[r²SCAN+rVV10] Cr3VTe8 [P-1, #2]: energy above hull = 56 meV/atom, cohesive energy = 3.38 eV/atom, states at Fermi level = 0.40 per eV per atom, unenhanced Sommerfeld coefficient = 11.4 mJ/(mol K²), density = 6.38 g/cm³, formation energy with spin-orbit coupling = -0.369 eV/atom
[r2SCAN] TiNb2Mo [Fm-3m, #225]: lowest optical phonon at the zone centre (negative if imaginary) = 159.2 cm⁻¹, mean linear thermal expansion coefficient at 300 K = 7.415 10⁻⁶/K, mean Grüneisen parameter at 300 K = 1.667, heat capacity at constant pressure at 300 K = 99.60 J/(mol K), entropy at 298.15 K = 136.60 J/(mol K)
[r2SCAN] Ca2Pd6GeB [R-3m]: energy above hull = 52 meV/atom, cohesive energy = 4.53 eV/atom, states at Fermi level = 0.36 per eV per atom, unenhanced Sommerfeld coefficient = 8.6 mJ/(mol K²), density = 7.57 g/cm³
[PBEsol+DMFT] La5TiSe4 [I4/m, #87]: electronic heat capacity coefficient γ = 89.37 mJ/(mol K²)
[r²SCAN+rVV10] Cs5NpO5 [C2/m, #12]: energy above hull = 8 meV/atom, cohesive energy = 4.24 eV/atom, states at Fermi level = 0.05 per eV per atom, unenhanced Sommerfeld coefficient = 1.3 mJ/(mol K²), density = 4.93 g/cm³, formation energy with spin-orbit coupling = -2.173 eV/atom
[r2SCAN] Sc4Ag3Sn [P4/mmm, #123]: energy above hull = 45 meV/atom, cohesive energy = 3.89 eV/atom, states at Fermi level = 0.76 per eV per atom, unenhanced Sommerfeld coefficient = 14.24 mJ/(mol K²), density = 6.26 g/cm³, formation energy with spin-orbit coupling = -0.392 eV/atom
[r2SCAN] Na3Y3(BO3)4 [P63mc]: vibrational entropy (50 K) = 26 J/(mol K), vibrational entropy (100 K) = 106 J/(mol K), vibrational entropy (200 K) = 271 J/(mol K), vibrational entropy (298 K) = 407 J/(mol K), vibrational entropy (600 K) = 706 J/(mol K), vibrational entropy (1000 K) = 959 J/(mol K)
[r²SCAN, harmonic, at constant volume] Cu9Be4AuSi4B2S20 [I-4, #82], element: Au: harmonic heat capacity at 298 K by r2SCAN = 824 J/(mol K)
[r2SCAN] Ti2O(PO4)2 [C2/m, #12]: isochoric heat capacity (50 K) = 21 J/(mol K), isochoric heat capacity (100 K) = 73 J/(mol K), isochoric heat capacity (200 K) = 157 J/(mol K), isochoric heat capacity (298 K) = 209 J/(mol K), isochoric heat capacity (600 K) = 280 J/(mol K), isochoric heat capacity (1000 K) = 306 J/(mol K)
[PBEsol+DMFT] ZrTiSi [I4/mmm, #139], (001)-oriented surface, film 14.7 angstroms in thickness: electronic heat capacity coefficient γ = 9.024 mJ/(mol K²)
[r²SCAN+rVV10] CuSbSe2 [Cm]: energy above hull = 115 meV/atom, cohesive energy = 3.21 eV/atom, states at Fermi level = 0.10 per eV per atom, unenhanced Sommerfeld coefficient = 0.96 mJ/(mol K²), density = 5.41 g/cm³, formation energy with spin-orbit coupling = -0.127 eV/atom; vs expt.: CuSbSe2 (Pnma): formation enthalpy -98.49 kJ/mol (powder, 298 K, EMF)
[PET-OMAD-S (machine-learned potential)] InAsS [P21/m, #11]: lowest optical phonon at the zone centre (negative if imaginary) = 32.25 cm⁻¹, mean linear thermal expansion coefficient at 300 K = 22.18 10⁻⁶/K, mean Grüneisen parameter at 300 K = 2.084, heat capacity at constant pressure at 300 K = 74.01 J/(mol K), entropy at 298.15 K = 110.40 J/(mol K)